Calculated properties

Crystal  Space group  System  Theory  Calculated bandgap [eV]  measured
Al₃Mg  I4/mmm  lattice fixed to that of VAl₃  GGA-PBEsol  0.00  -
Sn₂Sr  Fd3̄m  -  HSE  0.00  -
CaSi4(CN2)3N4  P2  -  PBE0  5.98  -
In2Ga3P2As3  Imm2  +1% biaxial strain in the (001) plane  HSE  1.05  -
CdCN2  R-3m  -  MGGAC  3.05  -
C₂Ge₃  I4̄m2  under an applied pressure of 4 GPa  MS-B86bl  0.00  -
CeNpOP  Cmc2₁  -  HSE  0.00  -
InRhRuSb₄  Pm  -  r²SCAN+rVV10  0.00  -
GeSi5  P3m1  at 1 GPa  LDA+SOC  0.38  -
PtTe₂  Pnma  -  HSE06+D3(BJ)  0.00  PtTe2 (1T monolayer, P-3m1): band gap = 0.51 eV (monolayer, film, scanning tunneling spectroscopy)
CaP₂Pd₂Pu  P3̄m1  -  HSE  0.00  -
AuCuSi  F-43m  (110) surface, 4.0 Å film  vdW-DF3-opt1  0.00  -
Cd₃Cu₂P₁₀  R3m  -  HSE  1.49  -
MgSnTe₂  P3m1  -  HSE  1.73  -
2H-WTe2  P63/mmc  -  DFT-LDA  0.86  WTe2 (1T' monolayer, Pmn21): band gap = 0.06 eV (monolayer, film, doped, ARPES)
Cl₂Na₅S₄Sb  Amm2  -  HSE  3.36  -